1. TiMnSb [P4/nmm]: HISS+SOC average volume per atom 17 A^3/atom
2. Mg1 Pd2 Sc1 [P4/mmm]: DFT (r2SCAN) average volume per atom 17 A^3/atom
3. Ag1 Ba1 Cu1 Sb2 [P4/nmm]: AM05 average volume per atom 24 A^3/atom
4. rock salt indium(III) nitride: DFT-LDA average volume per atom 12 A^3/atom; vs experimental value: InN (P63mc): volume = 15.39 Å³/atom (diffraction)
5. F8 Ru1 Zr1 [P1̄], no spin: r2SCAN+rVV10 average volume per atom 13 A^3/atom
6. VTcO4 [I41md], no spin: r2SCAN+U average volume per atom 10 A^3/atom
7. Li5 Se5 U1 [C2/m]: DFT (r2SCAN) average volume per atom 23 A^3/atom
8. Co1 Fe1 Pd6 [P4/mmm], -2.25% biaxial strain in the (001) plane: DFT (r2SCAN) average volume per atom 14 A^3/atom
9. As2 Cu3 Na1 [C2/m]: r2SCAN+rVV10 average volume per atom 16 A^3/atom
10. Pd3 Sn7 [Im3̄m]: DFT (PBEsol) average volume per atom 22 A^3/atom
11. Ca2 Lu1 O6 Sb1 [R3̄]: DFT (r2SCAN) average volume per atom 13 A^3/atom
12. Pb3 S4 Se2 Sn3 [P3m1], -1% uniaxial strain along [0001]: DFT (PBEsol) average volume per atom 25 A^3/atom
13. BaIn2Se4 [I422]: DFT (PBEsol) average volume per atom 30 A^3/atom
14. Cl9 Cr2 In3 [P6₃/mmc]: r2SCAN+U+rVV10 average volume per atom 25 A^3/atom
15. hexagonal GST-225: r2SCAN+D4 average volume per atom 31 A^3/atom
16. Sb2SeTe2 [P2/m]: rVV10 average volume per atom 32 A^3/atom; vs experimental value: Sb2SeTe2 (R-3m): volume = 30.32 Å³/atom (302 K, diffraction)
17. As1 Ba1 Co2 P1 [I4mm]: DFT (r2SCAN) average volume per atom 19 A^3/atom
18. Sb2 V1 Zr5 [I4/mcm]: DFT (r2SCAN) average volume per atom 22 A^3/atom
19. Ba2 O16 Te7 [C2]: hybrid DFT (HSE06) average volume per atom 19 A^3/atom
20. La2 Pb1 Te1 [P4/mmm]: r2SCAN+rVV10 average volume per atom 35 A^3/atom
21. La2YF3At6 [Cm]: PET-MAD-S 1.6+D3(BJ) (machine-learned potential) average volume per atom 31 A^3/atom
22. Cd5 S1 Se1 Te3 [R3m]: hybrid DFT (HSE06) average volume per atom 32 A^3/atom
23. Bi5 O9 Sr1 [P1]: r2SCAN+rVV10 average volume per atom 17 A^3/atom
24. Ge3 S2 Sn2 Te3 [Cm]: PET-MAD-S 1.6 (machine-learned potential) average volume per atom 27 A^3/atom
25. layered perovskite K₂SrTa₂O₇: DFT (r2SCAN) average volume per atom 14 A^3/atom; vs experimental value: volume = 14.42 Å³/atom (diffraction)
26. Fe4 Ti1 Zn1 [F4̄3m], +1.6% biaxial strain in the (110) plane: DFT (PBEsol) (remark: doubtful) average volume per atom 12 A^3/atom
27. Ag5 Cu2 [C2/m]: EAM (force field) average volume per atom 16 A^3/atom
28. Fe5 Sn1 [Cmmm]: PET-OMat-S (machine-learned potential) average volume per atom 13 A^3/atom
29. D03 triiron aluminide, +1.5% uniaxial strain along [110]: PET-OMat-S (machine-learned potential) average volume per atom 12 A^3/atom
30. Pb6SnS3Se4 [Cm]: DFT (PBEsol) average volume per atom 27 A^3/atom
31. V11Sb9O40 [P-1]: r2SCAN+U average volume per atom 11 A^3/atom
32. B6 Cr1 Hf2 [P6/mmm]: DFT (r2SCAN) average volume per atom 9 A^3/atom